We ran r²SCAN on CuBC4N4 (P-43m, #215) and found that its band-gap shift per unit pressure is 33.7 meV/GPa, its computed hydrostatic deformation potential of the gap (dE_g/dlnV) is -2.31 eV, its computed slope of the minimum direct gap vs. ln(V/V0) is -2.42 eV and its bulk modulus B is 68.3 GPa. We ran rev-vdW-DF2 on α-MoO3 (Pnma, #62) (+2.4% equibiaxial strain in (010)) and found that its computed band gap Eg is 2.2 eV. Experimentally, unstrained MoO3 (orthorhombic alpha-MoO3, Pnma) has a band gap of 3.2 eV. We ran r²SCAN on LiAuCm4O8 (Cmmm) and found that its n(O 2p) per atom summed over filled states is 4.9 and its O 2p-band center vs. VBM (occupied states) is -3.12 eV. We ran r²SCAN on BaCuCmS3 (Cmcm, #63) and found that its hole eff. mass (a direction) is 0.81 mₑ, its hole effective mass along [001] is 1.9 mₑ and its m*h,b is 2.3 mₑ.